DFT results

TaMo2Cr (P4mm); r²SCAN; distance to the convex hull 147 meV per atom; E_coh per atom 5.67 eV/atom; total DOS at the Fermi energy 0.45 per eV per atom; band value of the electronic specific heat coefficient 4.24 mJ/(mol K²); crystallographic density D_x 11.61 g cm⁻³; formation energy with SOC 0.007 eV/atom
CrAl12 (Im-3), (001) surface, 7.5 Å film; PBEsol+DMFT; Sommerfeld coefficient 28.50 mJ/(mol K²)
ordered Hf0.2Zr0.8C (I4/mmm), element: C; r2SCAN, harmonic, at constant volume; molar heat capacity at constant volume at 298 K (harmonic, r²SCAN) 37.8 J/(mol K)
potassium thorium oxide K4ThO4 (P-1); r2SCAN, harmonic, at constant volume; molar heat capacity at constant volume at 298 K (harmonic, r²SCAN) 203.4 J/(mol K)
Ti2WCu (Fm-3m); r²SCAN; distance to the convex hull 102 meV per atom; E_coh per atom 5.32 eV/atom; total DOS at the Fermi energy 0.72 per eV per atom; band value of the electronic specific heat coefficient 6.84 mJ/(mol K²); crystallographic density D_x 9.52 g cm⁻³; formation energy with SOC 0.007 eV/atom
Y-Pt-Zn compound YPtZn3 (P21/m); r²SCAN; distance to the convex hull 36 meV per atom; E_coh per atom 3.49 eV/atom; total DOS at the Fermi energy 0.38 per eV per atom; band value of the electronic specific heat coefficient 4.50 mJ/(mol K²); crystallographic density D_x 9.14 g cm⁻³; formation energy with SOC -0.635 eV/atom
Ir-Co-Zn compound Ir2CoZn (R3m); PBEsol+DMFT; Sommerfeld coefficient 30.988 mJ/(mol K²)
Sc2HfRh3 (Cmmm); r²SCAN; distance to the convex hull 8 meV per atom; E_coh per atom 6.15 eV/atom; total DOS at the Fermi energy 0.70 per eV per atom; band value of the electronic specific heat coefficient 9.90 mJ/(mol K²); crystallographic density D_x 9.48 g cm⁻³; formation energy with SOC -1.025 eV/atom
scandium zinc silicide Sc2Zn3Si (Fmmm); r²SCAN; distance to the convex hull 45 meV per atom; E_coh per atom 3.37 eV/atom; total DOS at the Fermi energy 0.47 per eV per atom; band value of the electronic specific heat coefficient 6.66 mJ/(mol K²); crystallographic density D_x 5.19 g cm⁻³
Hf4GeP7 (Pm); r²SCAN; distance to the convex hull 46 meV per atom; E_coh per atom 5.38 eV/atom; total DOS at the Fermi energy 0.15 per eV per atom; band value of the electronic specific heat coefficient 4.2 mJ/(mol K²); crystallographic density D_x 8.36 g cm⁻³; formation energy with SOC -0.955 eV/atom
beta-ZrSi (Cmcm); r²SCAN; lowest optical phonon frequency at Γ (imaginary shown as negative) 159.9 cm^-1; orientation-averaged linear thermal expansion coefficient α_L(300 K) 7.393 ppm/°C; Grüneisen parameter at 300 K 1.587; constant-pressure heat capacity (Cp) at 300 K 44.54 J/(mol K); 298.15 K entropy 47.66 J/(mol K); vs lab value: ZrSi (phase not stated): linear thermal expansion coefficient 8.3 10⁻⁶/K
nickel carbide Ni2C (Pnnm); PBEsol+DMFT; Sommerfeld coefficient 1.845 mJ/(mol K²)
Cu-Au-Ga compound CuAu6Ga2 (C2/m); r²SCAN; distance to the convex hull 40 meV per atom; E_coh per atom 3.42 eV/atom; total DOS at the Fermi energy 0.29 per eV per atom; band value of the electronic specific heat coefficient 6.12 mJ/(mol K²); crystallographic density D_x 15.33 g cm⁻³; formation energy with SOC -0.083 eV/atom
Mg-Cu-Ag compound Mg4CuAg2 (R-3m); r²SCAN; distance to the convex hull 73 meV per atom; E_coh per atom 2.44 eV/atom; total DOS at the Fermi energy 0.29 per eV per atom; band value of the electronic specific heat coefficient 4.76 mJ/(mol K²); crystallographic density D_x 4.71 g cm⁻³
amorphous Ge13Sb8Te79; r2SCAN+rVV10 (remark: a learned potential made the glass); phonon entropy S_ph (T = 300 K) 6.03 k_B per atom; zero-point energy per atom 17.7 meV per atom
calcium gallium germanide Ca4Ga3Ge (Pmm2); r²SCAN; distance to the convex hull 22 meV per atom; E_coh per atom 3.20 eV/atom; total DOS at the Fermi energy 0.50 per eV per atom; band value of the electronic specific heat coefficient 9.36 mJ/(mol K²); crystallographic density D_x 3.55 g cm⁻³
Fe3Al (triiron aluminide) (I4/mmm); r²SCAN; distance to the convex hull 30 meV per atom; E_coh per atom 4.55 eV/atom; total DOS at the Fermi energy 0.51 per eV per atom; band value of the electronic specific heat coefficient 4.84 mJ/(mol K²); crystallographic density D_x 6.64 g cm⁻³; vs lab value: Fe3Al (DO3, Fm-3m): density 6.72 g/cm³ (nominal Fe3Al, alloy listed with about 2.5 wt% Cr and 1 wt% Nb)
vanadium germanide V7Ge (Pm-3); PBEsol+DMFT; Sommerfeld coefficient 27.024 mJ/(mol K²)
amorphous Cu66Ni19P15; r²SCAN (remark: a learned potential made the glass); D(E_F) 0.35 per eV per atom; unrenormalised electronic heat capacity coefficient 0.99 ×10⁻⁴ k_B/K per atom
rutile ruthenium dioxide (RuO2), uniaxial strain ∥ [100]: +1.5%; PBEsol+DMFT; Sommerfeld coefficient 13.965 mJ/(mol K²); vs lab value: RuO2 (P42/mnm): Sommerfeld coefficient 5.13 mJ/(mol K²) (from 1.1 to 10 K, from the heat capacity, on a single crystal)
La6GeSi2Br3 (C2/m); r2SCAN+rVV10; distance to the convex hull 0.0 meV per atom; E_coh per atom 5.00 eV/atom; total DOS at the Fermi energy 0.45 per eV per atom; band value of the electronic specific heat coefficient 12.8 mJ/(mol K²); crystallographic density D_x 5.50 g cm⁻³
Ni-Pd-Cu-Zn compound NiPdCuZn (F-43m); r²SCAN; distance to the convex hull 81 meV per atom; E_coh per atom 3.75 eV/atom; total DOS at the Fermi energy 0.20 per eV per atom; band value of the electronic specific heat coefficient 1.88 mJ/(mol K²); crystallographic density D_x 9.82 g cm⁻³
Ni2Si (dinickel silicide) (P-62m); r²SCAN; distance to the convex hull 0.0 meV per atom; E_coh per atom 5.18 eV/atom; total DOS at the Fermi energy 0.30 per eV per atom; band value of the electronic specific heat coefficient 2.13 mJ/(mol K²); crystallographic density D_x 7.51 g cm⁻³; vs lab value: Ni2Si (Pnma): density 7.4 g/cm³ (300 K)
calcium rhodium boride CaRh2B2 (Fddd), (010)-oriented surface, 4.6-Å-thick slab; PBEsol+DMFT; Sommerfeld coefficient 6.200 mJ/(mol K²)
Ca-Ag-In compound CaAg2In2 (C2/m); r²SCAN; distance to the convex hull 71 meV per atom; E_coh per atom 2.81 eV/atom; total DOS at the Fermi energy 0.44 per eV per atom; band value of the electronic specific heat coefficient 5.15 mJ/(mol K²); crystallographic density D_x 6.62 g cm⁻³
full-Heusler SnCo2Sc; PBEsol+DMFT; Sommerfeld coefficient 33.620 mJ/(mol K²)
IrRhCoAl3 (P4mm), (110) surface, 4.2 Å film; PBEsol+DMFT; Sommerfeld coefficient 36.624 mJ/(mol K²)
ScPtNiZn (I-4m2); PBEsol+DMFT; Sommerfeld coefficient 3.776 mJ/(mol K²)
Li-Pd-Pb compound LiPdPb (P63/mmc); r²SCAN; distance to the convex hull 20 meV per atom; E_coh per atom 3.25 eV/atom; total DOS at the Fermi energy 0.33 per eV per atom; band value of the electronic specific heat coefficient 2.31 mJ/(mol K²); crystallographic density D_x 9.45 g cm⁻³; formation energy with SOC -0.407 eV/atom
hexagonal AlCe3; r²SCAN; distance to the convex hull 17 meV per atom; E_coh per atom 4.09 eV/atom; total DOS at the Fermi energy 1.79 per eV per atom; band value of the electronic specific heat coefficient 16.84 mJ/(mol K²); crystallographic density D_x 7.03 g cm⁻³; vs lab value: Sommerfeld coefficient 255.2 mJ/(mol K²) (α, Ni3Sn type, high-temperature value, above magnetic order, specific heat), density 6.342 g/cm³ (hexagonal, X-ray density)
amorphous C60H40 at 1.737 g/cm³; r2SCAN+rVV10 (remark: a learned potential made the glass); phonon entropy S_ph (T = 300 K) 0.698 k_B per atom; zero-point energy per atom 223 meV per atom
sodium barium ruthenium oxide NaBaRu2O8 (C2/m); r²SCAN; distance to the convex hull 73 meV per atom; E_coh per atom 4.64 eV/atom; total DOS at the Fermi energy 0.38 per eV per atom; band value of the electronic specific heat coefficient 10.8 mJ/(mol K²); crystallographic density D_x 4.15 g cm⁻³